DFT results

C8H36N4O16P4 [P-1] / r²SCAN+rVV10 / volume: 8.3 Å3/atom; vs experimental value: volume 8.66 Å³/atom (296 K, diffraction)
tetragonal Al2Fe5Zn [I4/mmm, no. 139] / r2SCAN meta-GGA / volume: 12.4 Å3/atom
tetragonal As4Mg2SiSn [I-4, no. 82] / r²SCAN+rVV10 / volume: 25.2 Å3/atom
triclinic C7H3NF2 [P-1, no. 2] / r²SCAN+rVV10 / volume: 10.9 Å3/atom; vs experimental value: volume 11.80 Å³/atom (174 K, diffraction)